DFT (r2SCAN) predicts that YPd3Al9 (space group No. 155) has a product of resistivity and electron mean free path along the least favourable axis of 33.9 ×10⁻¹⁶ Ω m².

r2SCAN+rVV10 predicts that amorphous 57.1In2O3-33.3Ga2O3-9.5SnO2 (mol%) (remark: a learned potential made the glass; this method failed its lab check; its conductivities tend to be low) has a thermal conductivity (Allen-Feldman, 100 K) of 0.440 W/m·K, a thermal conductivity (Allen-Feldman, 150 K) of 0.582 W/m·K, a thermal conductivity (Allen-Feldman, 200 K) of 0.681 W/m·K, a thermal conductivity (Allen-Feldman, 250 K) of 0.748 W/m·K, a thermal conductivity (Allen-Feldman, 400 K) of 0.852 W/m·K and a thermal conductivity (Allen-Feldman, 500 K) of 0.883 W/m·K.

r2SCAN+rVV10 gives Na3YBi2Se6 (space group No. 12) an electric field gradient V_zz at Y of 0.53 ×10²¹ V/m², an electric field gradient asymmetry η at the yttrium nucleus of 0.35, an electric field gradient V_zz at Bi of -1.20 ×10²¹ V/m², an electric field gradient asymmetry η at the bismuth nucleus of 0.09, a Bi quadrupolar coupling magnitude of 12.2 MHz and a highest pure quadrupole resonance frequency of bismuth of 2.04 MHz.

r2SCAN+U predicts that K3CuNi2F9 (space group No. 12) has an effective hole mass 2° away from the [10−1] direction of 20 m0 and a b-axis hole effective mass of 22 m0.

DFT (r2SCAN) gives rubidium auride (space group No. 221) a computed smallest direct gap of 1.92 eV and a computed band gap with SOC of 0.50 eV.

r2SCAN+rVV10 gives Tl3Ce3GeSe8 (space group No. 166) a magnetization M of 0.00 μ_B/atom.

HISS gives KAgC2 (space group P4/mmm) (-2.25% biaxial strain in the (110) plane, other dimensions held) a computed minimum direct energy gap of 3.881 eV, an E_strain of 13.53 meV atom⁻¹ and an average in-plane stress (tensile positive) of -4.228 GPa.

r2SCAN+U predicts that FrFeCr2O8 (space group No. 147) has an electron eff. mass (ab plane) of 2.0 m0.

optB88-vdW predicts that a neutral missing sulfur atom (3-fold site) in Bi2OS2 (space group No. 36) (30 atoms per supercell) has a computed widest band gap in the vicinity of the Fermi level of 0.991 eV and a computed gap between the highest occupied and lowest unoccupied levels of 0.991 eV. In experiments on Bi2OS2 (P4/nmm), the optical gap is 0.99 eV (from a Tauc plot that assumes a direct transition, at an unstated temperature, by diffuse reflectance, on a powder).

DFT-PBEsol gives Pt2SO (space group No. 69) a ΔE_f of -0.33 eV atom⁻¹.

DFT (r2SCAN) gives Ca2Mg2As3 (space group No. 12) a C44 of 36.6 GPa, a C55 of 35.0 GPa, a C66 of 26.4 GPa, a C15 of -7.4 GPa, a C25 of 1.1 GPa and a C35 of -9.2 GPa.

TASK gives KNa2BiBr6 (space group No. 146) (remark: doubtful) an orientationally averaged effective hole mass (harmonic average) of 5.230 m0.

MS-B86bl predicts that CsKHgTe (space group No. 216) (remark: doubtful) has a CBM effective mass of 0.42 m0.

DFT (r2SCAN) predicts that the (170) surface plane of TiWB (space group No. 63) has a γ_surf of 3.30 J m⁻².

DFT (LDA) predicts that KTlBiH (space group P3m1) has a volume per atom of 27.1 Å3/atom.

r2SCAN+rVV10 predicts that KMgAs (space group No. 129) has a Bader partial charge averaged over K sites of 0.75 e, a Bader partial charge averaged over Mg sites of 1.58 e and a Bader partial charge averaged over As sites of -2.32 e.